Calculated properties

Q: What does r2SCAN give for a neutral N vacancy in Mg4HfN4 [Cmcm, #63] (remark: unsure)?
A: The vacancy-induced change in total magnetic moment is 0.00 Bohr magnetons.

Q: What does HSE06 give for Y3O2NS [P63mc, #186]?
A: The calculated electronic band gap is 3.40 eV.

Task: estimate the r2SCAN result for LaAlSi [P-6m2, #187] (constrained to the LaAlGe lattice).
Answer: wavenumber of the lowest-lying optical phonon at the Brillouin zone centre (negative if imaginary) 92.22 cm-1

Task: estimate the r2SCAN+SOC result for conduction electrons in Ba2PtO3 [Immm, #71] (remark: The undoped crystal's own electrons and holes change the coefficient by 10 μV/K or more up to 10¹⁹ per cm³ at 600 K and up to 10²⁰ at 900 K, and the second set's often at heavier doping and lower temperature too. Those values hang on the gap, and on giving electrons and holes the same relaxation time. r2SCAN usually makes a gap too narrow. HSE06 gives these bands a gap of 1.71 eV).
Answer: maximum S²σ/τ at 300 K 29 ×10¹⁰ W/(m K² s), maximum S²σ/τ at 600 K 64 ×10¹⁰ W/(m K² s) and maximum S²σ/τ at 900 K 91 ×10¹⁰ W/(m K² s)

Task: estimate the r2SCAN+U result for CaV5O7 [P21/m].
Answer: energy above hull (E_hull) 17 meV per atom and ρ_calc 4.99 g cm⁻³

Task: estimate the Boltzmann equation in r2SCAN, with Cd's mass set to 200.6 result for Cd2ZnTe3 [Imm2, #44] (temperature: 300, grain: 50, mass of: Cd, mass: 200.6).
Answer: Tr(κph)/3 at T = 300 K from the phonon Boltzmann equation at the r2SCAN level, with one atomic species assigned a different mass 3.64 W/mK, phonon thermal conductivity κph in the highest-κ direction at 300 K, from the Boltzmann equation with r2SCAN and a modified mass for one element 3.99 W/mK, minimum over directions of the lattice thermal conductivity κl at 300 K from r2SCAN Boltzmann transport with mass substitution on one element 3.36 W/mK, κ_lat anisotropy ratio (max/min) at 300 K from the r2SCAN phonon BTE with mass substitution on a single element 1.19, r2SCAN BTE isotope-pure κph at T = 300 K, averaged over directions, with one element assigned a different mass 3.69 W/mK and mean relative phonon linewidth at 300 K (BTE, r2SCAN, one element's mass changed) 2.26 %

Q: What does LAK give for TiCoSi [Pnma] (-2% uniaxial strain along [100])?
A: The average DOS within approximately ±0.4 eV of the Fermi level is 0.703 states/eV per atom.

Task: estimate the r2SCAN result for V3Mn4Co [P4/mmm, #123].
Answer: occupation n_3d per V atom 3.9, occupied V 3d band center relative to the Fermi level -1.94 eV, occupation n_3d per Mn atom 5.8, occupied Mn 3d band center relative to the Fermi level -2.27 eV, occupation n_3d per Co atom 7.8 and occupied Co 3d band center relative to the Fermi level -1.89 eV

Q: What does r2SCAN+rVV10 give for Fd-3m YPt2(111) on Pm-3m TaIr3(111)?
A: The work of separation W_sep is 4.37 J m⁻², the shortest interfacial contact distance is 2.57 Å and the ΔΦ (YPt2 relative to TaIr3) is -1.69 eV.

Task: estimate the r2SCAN with HSE06 band edges result for Al on Zn's site in MgZn7O8 [Cm] (site 2a at 0.58 0 0.67) (remark: further charges may be stable).
Answer: (+/0) defect level above the top of the valence band 2.77 eV and donor ionization energy (+/0) 0.04 eV

Task: estimate the HSE06+SOC result for BaCa2Bi2 [P-3m1, #164].
Answer: intrinsic carrier concentration ni at T = 600 K 8.6e+14 cm^-3 and intrinsic carrier concentration ni at T = 900 K 9.2e+16 cm^-3

Q: What does r2SCAN+rVV10 with HSE06 band edges give for the P21/m Bi2In4S9(001)/I-42d ZnGeAs2(110) heterointerface?
A: The valence band offset (Bi2In4S9 relative to ZnGeAs2) is -1.54 eV.

Task: estimate the r2SCAN+rVV10 result for K6AlTe4Cl [P63mc, #186].
Answer: shortest Al–Te bond length 2.63 Å, shortest K–Cl bond length 3.09 Å and shortest K–Te bond length 3.48 Å

Q: What does HSE06+SOC give for BeCdGe2As4 [I-4]?
A: The intrinsic carrier concentration ni at T = 600 K is 2.9e+15 cm^-3 and the intrinsic carrier concentration ni at T = 900 K is 1.3e+17 cm^-3.

Q: What does HSE06 give for RbGe2VCl8 [P-1, #2]?
A: The maximum absolute local magnetic moment on V (atomic-sphere integration) is 1.73 Bohr magnetons.

Task: estimate the r2SCAN+rVV10 result for Au4SnBi2Sb [I4/mmm, #139].
Answer: Sb 5p contribution to N(EF) in states per eV per Sb atom 0.57

Task: estimate the r2SCAN+rVV10 result for glassy 57.3SiO2-20.8CaO-17.7ZrO2-4.2B2O3 (mol%) (remark: a learned potential made the glass; this method failed its lab check; its conductivities tend to be low).
Answer: Allen-Feldman thermal conductivity at 300 K 0.739 W/mK and α(300 K) 0.384 mm²/s

Task: estimate the optPBE-vdW result for Au substituting for Pt in HfIrPtNi [Pmmm] (1 in 8).
Answer: average DOS within approximately ±0.4 eV of the Fermi level 0.654 states/eV per atom, degree of spin polarisation around EF -0.52 %, net μ_spin per cell 0.136 Bohr magnetons and largest on-site spin moment 0.012 Bohr magnetons

Task: estimate the r2SCAN+SOC result for holes in ZrPdSn [F-43m] (remark: The undoped crystal's own electrons and holes change the coefficient by 10 μV/K or more up to 10¹⁹ per cm³ at 600 K and up to 10²⁰ at 900 K, and the second set's often at heavier doping and lower temperature too. Those values, of which some even have their sign reversed, hang on the gap, and on giving electrons and holes the same relaxation time. HSE06 gives these bands a gap of 0.63 eV).
Answer: thermoelectric power (TEP) at 600 K with doping of 1e+18 per cubic centimetre 161 uV/K, thermoelectric power (TEP) at 600 K with doping of 1e+19 per cubic centimetre 454 uV/K, thermoelectric power (TEP) at 600 K with doping of 1e+20 per cubic centimetre 278 uV/K and thermoelectric power (TEP) at 600 K with doping of 1e+21 per cubic centimetre 113 uV/K

Q: What does r2SCAN+SOC give for electrons in YAl3C3 [P63/mmc] (remark: The undoped crystal's own electrons and holes change the coefficient by 10 μV/K or more up to 10¹⁸ per cm³ at 300 K, up to 10¹⁹ at 600 K and up to 10²⁰ at 900 K, and the second set's often at heavier doping and lower temperature too. Those values hang on the gap, and on giving electrons and holes the same relaxation time. r2SCAN usually makes a gap too narrow. HSE06 gives these bands a gap of 0.60 eV)?
A: The maximum S²σ/τ at 300 K is 10 ×10¹⁰ W/(m K² s), the maximum S²σ/τ at 600 K is 30 ×10¹⁰ W/(m K² s) and the maximum S²σ/τ at 900 K is 54 ×10¹⁰ W/(m K² s).

Q: What does r2SCAN+U give for Li2GeVO5 [P4/nmm, #129]?
A: The in-plane (ab) electron effective mass is 3.5 m_e and the effective electron mass in the c direction is 3.7 m_e.

Task: estimate the PBEsol result for ZrCo3B [Pm-3m, #221].
Answer: wavenumber of the lowest-lying optical phonon at the Brillouin zone centre (negative if imaginary) 125.4 cm-1

Task: estimate the r2SCAN result for the Fe2CuGe2(001) surface [Pmma, #51] (outermost layer half a layer of Cu, subsurface Fe).
Answer: μ_loc (topmost Fe atoms) 2.84 Bohr magnetons

Q: What does r2SCAN+SOC give for p-type carriers in gamma-selenium(IV) oxide?
A: The thermoelectric power (TEP) at 900 K with doping of 1e+18 per cubic centimetre is 846 uV/K, the thermoelectric power (TEP) at 900 K with doping of 1e+19 per cubic centimetre is 648 uV/K, the thermoelectric power (TEP) at 900 K with doping of 1e+20 per cubic centimetre is 450 uV/K and the thermoelectric power (TEP) at 900 K with doping of 1e+21 per cubic centimetre is 257 uV/K.

Q: What does r2SCAN give for SrMgAg2 [P63/mmc]?
A: The bulk modulus B0 is 35 GPa.

Task: estimate the HSE06+D3 result for HgTe [F-43m].
Answer: ρ_calc 8.14 g cm⁻³ and ΔE vs. competing phases -195 meV per atom
Experimentally, it has a density of 8.076 g/cm³ (zincblende, 300 K).

Q: What does r2SCAN+rVV10 give for C17H14N2O3 [P-1, #2]?
A: The occupation n_2p per C atom is 2.7, the VBM-referenced center of mass of the occupied C 2p partial DOS is -5.23 eV, the occupation n_1s per H atom is 0.7, the VBM-referenced center of mass of the occupied H 1s partial DOS is -6.42 eV, the occupation n_2p per O atom is 4.7 and the VBM-referenced center of mass of the occupied O 2p partial DOS is -4.23 eV.

Task: estimate the revPBE+D3 result for full-Heusler Pd2HfIn.
Answer: a-axis length 6.496 Å
When it is measured, a = 6.534 Å (polycrystal, powder X-ray diffraction).

Task: estimate the r2SCAN result for ordered Sr0.5Ca0.5S [P4/mmm, #123] ((001)-plane biaxial strain: +3%).
Answer: strain energy Es 17.41 meV per atom and average in-plane stress (tensile positive) 3.485 GPa

Task: estimate the r2SCAN+rVV10 result for RbBrCl [I4/mmm].
Answer: energy above hull (E_hull) 21 meV per atom, cohesive energy of the solid 2.74 eV/atom and ρ_calc 3.15 g cm⁻³

Task: estimate the r2SCAN+rVV10 result for Ba2La4As3O2 [I4/mmm].
Answer: ωp 2.55 eV, root-mean-square Fermi velocity 4.77 ×10⁵ m/s, product of electrical resistivity ρ and carrier mean free path λ 39.9 ×10⁻¹⁶ Ω m², plasma frequency along the direction where it is lowest 0.26 eV, largest principal plasma frequency 3.11 eV and resistivity scaling figure of merit ρλ for the best axis 26.8 ×10⁻¹⁶ Ω m²

Q: What does r2SCAN+rVV10 give for Be4P2Te [I-4m2, #119]?
A: The magnetic moment per atom is 0.00 μB per atom.